- Cd2Tl3Cl7 in I4/mmm: r2SCAN volume 29.2 Å³/atom
- CsGe in I4_1/acd: r2SCAN volume 39.0 Å³/atom; vs expt.: CsGe (P-43n): volume 39.77 Å³/atom (296 K, diffraction)
- AgRb2CsS2 in Pnnm: r²SCAN+rVV10 volume 33.6 Å³/atom
- Cs2In3Br8 in C2/m: r²SCAN+rVV10 volume 35.4 Å³/atom